The element Pd has a first electron affinity of 0.56 eV. In the gas phase, Ag has a first electron affinity of 1.30 eV as a free atom. What is the first electron affinity of Cd? It is zero or negative, since the atom doesn't bind an extra electron. What is the first electron affinity of In? It is 0.38 eV.